[DFT (r2SCAN)] cubic iron disulphide: volume = 13.1 Å³/atom; vs experiment: volume = 13.24 Å³/atom (diffraction)